{"formula": "LaAsO3", "sg": "P21/c", "case": "at 300 K", "xc": "DFT-r2SCAN", "intragrain lattice thermal conductivity along a for a grain size of 100 nm [W m-1 K-1]": 1.8, "intragranular κ_lat along the b axis (grain size 100 nm) [W m-1 K-1]": 2.9, "lattice contribution to the thermal conductivity along c within one grain of size 100 nm [W m-1 K-1]": 2.9}
{"formula": "CsCdH", "sg": "Cmcm", "xc": "r²SCAN+rVV10", "abs. cross section per particle volume (small sphere in water, 400–700 nm) [μm²/μm³]": 29, "abs. cross section per particle volume (small sphere in water, 700–1350 nm) [μm²/μm³]": 18}
{"formula": "Sr4HfZr3O12", "sg": "P-1", "xc": "DFT-r2SCAN", "average on-site IFC (Sr) [N/m]": 106, "average on-site IFC (Hf) [N/m]": 368, "average on-site IFC (Zr) [N/m]": 357, "average on-site IFC (O) [N/m]": 170}
{"formula": "Sn3Sb2As", "sg": "I4/mmm", "xc": "r²SCAN+rVV10", "electronic density of states N(EF) with SO coupling [per eV per atom]": 0.36}
{"formula": "IrNi4Fe3", "sg": "C2/m, No. 12", "xc": "DFT-r2SCAN", "bulk modulus B0 [GPa]": 215}
{"formula": "Zn6BeSe7", "sg": "R3m, No. 160", "xc": "DFT-HSE06", "elastic stiffness constant C13 [GPa]": 36.75, "elastic stiffness constant C33 [GPa]": 124.2, "elastic stiffness constant C44 [GPa]": 27.25, "Poisson's ratio (Hill)": 0.293, "longitudinal acoustic velocity (polycrystalline average) [km s⁻¹]": 4.555, "S-wave velocity of the polycrystalline material [km s⁻¹]": 2.465}
{"formula": "ordered Hg0.2Cd0.8Po", "sg": "R3m, No. 160", "xc": "r²SCAN+rVV10", "formation energy [eV per atom]": -0.2}
{"formula": "Cu3W", "sg": "Fm-3m, No. 225", "xc": "PET-OMat-S (machine-learned potential)", "atomic volume [Å³ per atom]": 13}
{"formula": "Sn2Ag4Sr3", "sg": "C2/m, No. 12", "xc": "DFT-r2SCAN", "plasma energy ħω_p [eV]": 3.12, "root mean square (RMS) electron velocity on the Fermi surface [×10⁵ m/s]": 4.15, "figure of merit ρ0λ [×10⁻¹⁶ Ω m²]": 23.2, "ħω_p,min [eV]": 2.13, "maximum plasma frequency [eV]": 3.90, "product of resistivity and electron mean free path along the most favourable axis [×10⁻¹⁶ Ω m²]": 15.1}
{"formula": "tetragonal YOF", "case": "Mg substituting for Y", "xc": "r²SCAN with HSE06 band edges", "remark": "further charges may be stable", "(0/1−) CTL above the VBM [eV]": 1.40, "(0/1−) CTL below the CBM [eV]": 5.24}
{"formula": "SnLiCsBr6", "sg": "P312, No. 149", "xc": "r²SCAN+rVV10", "bromine 4p band centre (filled states only, valence band top at zero) [eV]": -1.11}
{"formula": "Ba2MgAu", "sg": "P4/mmm", "xc": "DFT-r2SCAN", "perceptual lightness L*": 76, "CIELAB red-green coordinate a*": -11, "CIELAB b*": 0.00, "CIELAB chroma C*": 11}
{"formula": "AgZn2GaS4", "sg": "I-42m", "xc": "DFT-r2SCAN", "remark": "signs depend on the cell's orientation", "electronic contribution to the electro-optic coefficient r41 [pm/V]": 1.47, "electronic contribution to the electro-optic coefficient r63 [pm/V]": 1.45}
{"formula": "CsMgScI6", "sg": "P312", "xc": "r²SCAN+rVV10", "calculated direct gap Eg^dir [eV]": 2.73, "calculated fundamental gap including spin–orbit effects [eV]": 2.40}
{"formula": "MnCs2SiS4", "sg": "Fddd, No. 70", "xc": "r²SCAN+rVV10", "paramagnetic Curie temperature θp [K]": -44}
{"formula": "ordered Cd0.75Zn0.25Te", "sg": "Pm, No. 6", "case": "neutral Cd vacancy (site 1 of 3), 32 atoms/cell", "xc": "DFT-r2SCAN", "remark": "doubtful: the moment doesn't fit the electron count, so bands are partly filled on this k-mesh", "calculated widest band gap in the vicinity of the Fermi level [eV]": 1.240, "calculated electronic gap between occupied and empty levels [eV]": 0.000}
{"formula": "GaCaLiN2", "sg": "P2_1/c, No. 14", "xc": "a hybrid's calculation of manganese's light (HSE06 ΔSCF on r²SCAN+U's structure, scaled to measurement)", "Eem(Mn²⁺) [eV]": 1.97}
{"formula": "Cu4Ba3P4", "sg": "P-3m1, No. 164", "xc": "DFT-r2SCAN", "perceptual lightness L*": 62, "CIELAB red-green coordinate a*": 6, "CIELAB b*": -2, "CIELAB chroma C*": 7}
{"formula": "Ge2MoS7", "sg": "P2, No. 3", "xc": "r²SCAN+rVV10", "atomic volume [Å³ per atom]": 23}
{"formula": "InYLa", "sg": "I4mm, No. 107", "xc": "DFT-r2SCAN", "abs. cross section per particle volume (small sphere in water, 400–700 nm) [μm²/μm³]": 17, "abs. cross section per particle volume (small sphere in water, 700–1350 nm) [μm²/μm³]": 5.0}
{"formula": "Zn4As2Se", "sg": "Cmcm, No. 63", "xc": "DFT-r2SCAN", "distance to the convex hull [meV/atom]": 99, "cohesive energy per atom [eV per atom]": 2.32, "crystallographic density Dx [g/cm³]": 5.49}
{"formula": "Pt3Au5", "sg": "P4/mmm, No. 123", "xc": "DFT-PBEsol", "elastic stiffness constant C33 [GPa]": 242.0, "elastic stiffness constant C44 [GPa]": 54.35, "Poisson's ratio (Hill)": 0.414, "longitudinal acoustic velocity (polycrystalline average) [km s⁻¹]": 3.634, "S-wave velocity of the polycrystalline material [km s⁻¹]": 1.395, "θD^el [K]": 186.1}
{"formula": "AlNaK2O3", "sg": "Cmme, No. 67", "xc": "DFT-r2SCAN", "heat capacity per unit mass at constant volume and 298 K [J g⁻¹ K⁻¹]": 0.804}
{"formula": "β-Be3N2", "case": "+1.5% biaxial strain parallel to (0001)", "xc": "DFT-HSE06", "calculated direct gap Eg,dir [eV]": 6.052, "hole effective mass (harmonic mean over directions) [m₀]": 0.740, "strain energy Es [meV/atom]": 5.352, "mean in-plane stress σ∥ (positive = tensile) [GPa]": 8.530, "measured": "Be3N2 (Ia-3): band gap 3.8 eV (film, ellipsometry)"}